DFT results

Within DFT (PBEsol), PbGaIO6 (P312, #149) (-0.5% biaxial strain in the (0001) plane) is found to have a softest optical mode frequency at q = 0 (negative if unstable) of 80.84 cm^-1, an orientationally averaged electronic relative permittivity εr,∞ of 4.669 and a directionally averaged long-wavelength refractive index of 2.161. Within r2SCAN+D3(BJ), C2H16B9N (P21, #4) (remark: doubtful: the cell isn't fully relaxed) is found to have a reciprocal of the direction-averaged inverse hole effective mass of 3.317 m_0. Within r2SCAN meta-GGA, In8Tl3AuCs8 (R-3c, #167) (temperature: 300) is found to have a lattice thermal conductivity along the most conductive direction at room temperature (BTE, r2SCAN) of 0.18 W/m·K, an isotope-pure κph at room temperature, averaged over directions (BTE, r2SCAN) of 0.18 W/m·K, a τ_4ph⁻¹/τ_tot⁻¹ for heat-carrying modes (r2SCAN-BTE, T = 300 K) of 15.3 %, a mean free path above which phonons carry half of the heat at room temperature (Boltzmann transport, r²SCAN) of 14.5 nm, a κ_lat along the a axis at room temperature from the phonon Boltzmann equation in r2SCAN of 0.18 W/m·K and a κph(300 K) parallel to b from the Peierls–Boltzmann equation at the r²SCAN level of 0.18 W/m·K. Within PET-OMat-S (machine-learned potential), Al3GaInN5 (Imm2, #44) (remark: without LO-TO splitting) is found to have a highest optical phonon frequency at Γ of 767 cm^-1. When Ag2O3 (Fdd2) is measured, a = 10.49, b = 12.869, c = 3.664 Å (diffraction, on the paper's own axes) and the density is 7.084 g/cm³. silver sesquioxide (Fdd2, #43) was studied in r2SCAN meta-GGA, where its unit-cell edge length a equals 10.49 Å, its b lattice parameter equals 12.90 Å, its unit-cell edge length c equals 3.695 Å, its calculated density equals 7.002 g/cm^3, its average nearest-neighbor distance ⟨dNN⟩ equals 1.982 Å and its shortest interatomic distance equals 1.959 Å. Fe2Cu2Ge4O13 (P21/m, #11) was studied in r2SCAN+U and HSE06, where its total (electronic + ionic) dielectric constant equals 9.2. Within r2SCAN meta-GGA, SrBiO3 (R3) is found to have a 15 component of the elastic stiffness tensor in Voigt notation of 4.6 GPa. Au2Cs4PSb (Amm2, #38) was studied in HSE06 hybrid DFT, where its θD from elastic constants equals 85.43 K. The Al-vacancy pair (Al_Ge–v_O) in rutile germanium(IV) oxide was studied in PBE0, where its (+/−) transition level above the valence band equals 3.34 eV. Within r2SCAN meta-GGA, Ni2CaGe (Pmmn, #59) is found to have a mean Bader atomic volume of calcium of 14.6 Å^3, a mean Bader atomic volume of nickel of 17.1 Å^3 and a mean Bader atomic volume of germanium of 21.1 Å^3. AlCu (Cm, #8) was studied in r2SCAN meta-GGA, where its width of the hyperbolic frequency range equals 0.00 eV and its interband ε2 averaged over 800–2500 nm equals 49. BaHfSeS2 (P212121) was studied in r2SCAN+rVV10, where its magnetic moment equals 0.00 μ_B/atom.